For niobium (Nb), the first ionization energy is 6.76 eV. Tables give the first ionization energy of molybdenum (Mo) as 7.09 eV. The first ionization energy of technetium (Tc) is 7.12 eV. The first ionization energy of the ruthenium (Ru) atom is 7.36 eV.